BaCuSn (space group P-6m2), on the lattice of BaAuSn by WC → lowest zone-center optical phonon frequency (negative if imaginary) 95.36 cm⁻¹
Ir<sub>4</sub>RuCr (space group C2/m, No. 12) by r²SCAN → principal EFG component V<sub>zz</sub> at the Cr site 0.95 ×10²¹ V/m², η<sub>Q</sub>(Cr) 0.48, abs(C<sub>Q</sub>) for Cr 3.45 MHz, frequency of the uppermost Cr NQR line 1.79 MHz, principal EFG component V<sub>zz</sub> at the Ru site -3.29 ×10²¹ V/m²
UPb<sub>3</sub>Li<sub>2</sub>S<sub>6</sub> (space group C2/m, No. 12) by r²SCAN → mean Bader effective charge Q<sub>B</sub> of Li 0.92 e, mean Bader effective charge Q<sub>B</sub> of Pb 1.06 e, mean Bader effective charge Q<sub>B</sub> of U 2.10 e, mean Bader effective charge Q<sub>B</sub> of S -1.19 e
CdSe (space group R3m) by r²SCAN → mean atomic volume 28.9 Å^3/atom [measured: CdSe (P63mc): volume = 28.05 Å³/atom (diffraction)]
Rh<sub>2</sub>Zr<sub>3</sub>Si<sub>4</sub> (space group C2/m, No. 12) by r²SCAN → d<sub>NN</sub>(Rh–Si) 2.35 Å, d<sub>NN</sub>(Zr–Si) 2.69 Å
CrK<sub>3</sub>Rb<sub>3</sub>I<sub>8</sub> (space group C2/m, No. 12) by r2SCAN with spin–orbit coupling → μ<sub>orb</sub> of Cr (spins ∥ [0.98 0 1]) 0.028 μ_B
melt-quenched amorphous In<sub>10</sub>Ge<sub>23</sub>As<sub>35</sub>Se<sub>32</sub> (at.%) by r2SCAN+rVV10 (remark: a learned potential made the glass; this method failed its lab check; its conductivities tend to be low) → vibrational thermal conductivity at 600 K in the Allen–Feldman model 0.188 W/(m·K)
La3Al5O12 (space group Ia-3d) by an estimate of Ce³⁺'s light (PBEsol ΔSCF and a learned potential's force constants) → estimated Stokes shift for trivalent cerium 0.30 eV, estimated spectral width of each of the two luminescence bands of trivalent cerium at 300 K 241 meV
AgZnGaTe3 (space group Cm), temperature: 300 by Boltzmann equation in PET-MAD, on a structure that the potential relaxed and DFT didn't → mean LTC at 300 K (phonon Boltzmann equation, machine-learned force field) 3.76 W/(m·K), MLIP-BTE lattice thermal conductivity κ<sub>L</sub> in the best-conducting direction at 300 K 3.89 W/(m·K), lattice contribution to the thermal conductivity at 300 K, minimized over direction (Boltzmann equation, ML interatomic potential) 3.55 W/(m·K), anisotropy factor κ<sub>lat</sub>(max)/κ<sub>lat</sub>(min) at T = 300 K from the BTE with MLIP force constants 1.09, isotropic average of κ<sub>l</sub> at 300 K in the absence of isotopic disorder (MLFF-based Boltzmann transport calculation) 3.80 W/(m·K), average phonon linewidth-to-frequency ratio at 300 K from the Boltzmann transport equation with a machine-learned interatomic potential 1.82 %
PdPtMg<sub>4</sub>Ge<sub>2</sub>, (11-20) film, approximately 9 Å thick, with Hg on the outermost Mg sites by HSE → work function Φ 4.41 eV
CdNaSb (space group P4/nmm, No. 129) by r²SCAN → crystallographic density D<sub>x</sub> 5.177 g/cm3, avg. NN distance r<sub>NN</sub> 3.036 Å, a-axis length 4.637 Å, unit-cell edge length c 7.674 Å, ⟨d<sub>NN</sub>⟩ (Cd site, 4-fold coordination) 2.957 Å
CoLaGe<sub>3</sub> (space group I4mm, No. 107) by RPBE → mean atomic volume 19.4 Å^3/atom [measured: volume = 18.67 Å³/atom (diffraction)]
Mg<sub>2</sub>CaAs<sub>2</sub> (space group P-3m1, No. 164) by GW (G0W0 from r2SCAN) → computed band gap E<sub>g</sub> 2.49 eV
Mg<sub>2</sub>P<sub>2</sub>Se<sub>6</sub> (space group R-3, No. 148), H<sub>i</sub> defect by DD-RSH-CAM → trap level E<sub>t</sub> − E<sub>v</sub> (+/-) 1.66 eV, trap depth E<sub>c</sub> − E<sub>t</sub> (+/-) 1.77 eV
CuPd (110)/rutile-structured ZnF<sub>2</sub> (110) by r2SCAN+rVV10 → film–substrate separation 1.90 Å
Al<sub>3</sub>CoRu<sub>2</sub> (space group P4/mmm, No. 123) by PET-OMat-S (machine-learned potential) → VRH shear modulus G 99.40 GPa, modulus of elasticity (Hill average) 252.9 GPa, C11 276.1 GPa, C12 130.1 GPa, C13 138.8 GPa, C33 298.9 GPa
C<sub>6</sub>N<sub>6</sub>O<sub>3</sub> (space group P2<sub>1</sub>, No. 4), biaxially strained by +0.75% in the (001) plane by rVV10 (remark: doubtful: the cell may not be fully relaxed) → m<sub>e</sub>* 2.48 mₑ
NpInBa<sub>2</sub>S<sub>6</sub> (space group P2<sub>1</sub>/c, No. 14) by r2SCAN+rVV10 → net spin moment 0.20 μ_B/atom
InYSeS (space group P-6m2, No. 187), holes by r2SCAN with spin–orbit coupling (remark: The undoped crystal's own electrons and holes change the coefficient by 10 μV/K or more up to 10¹⁸ per cm³ at 900 K, and the second set's often at heavier doping and lower temperature too. Those values hang on the gap, and on giving electrons and holes the same relaxation time. r2SCAN usually makes a gap too narrow. HSE06 gives these bands a gap of 1.16 eV) → thermoelectric power at 300 K and a carrier density of 1e+18 cm⁻³ 347 μV K⁻¹, thermoelectric power at 300 K and a carrier density of 1e+19 cm⁻³ 164 μV K⁻¹, thermoelectric power at 300 K and a carrier density of 1e+20 cm⁻³ 46 μV K⁻¹
Bi<sub>2</sub>Sn<sub>3</sub>In<sub>7</sub> (space group P2/m, No. 10) by r²SCAN → DOS at E<sub>F</sub> with SOC 0.44 per eV per atom
Pb<sub>3</sub>SnCGe<sub>3</sub> (space group P3m1, No. 156) by MS-B86bl → formation enthalpy 0.64 eV/atom
RhRuSrP<sub>2</sub> (space group I-4m2, No. 119) by r²SCAN → incompressibility 100 GPa
ZnHg<sub>2</sub>PbF<sub>8</sub> (space group P2/m, No. 10) by r²SCAN → d<sub>NN</sub>(Zn–F) 2.03 Å, d<sub>NN</sub>(Hg–F) 2.31 Å, d<sub>NN</sub>(Pb–F) 2.46 Å
PuAg<sub>3</sub>I<sub>2</sub>F<sub>6</sub> (space group C2/m, No. 12) by r2SCAN+U → net spin moment 0.25 μ_B/atom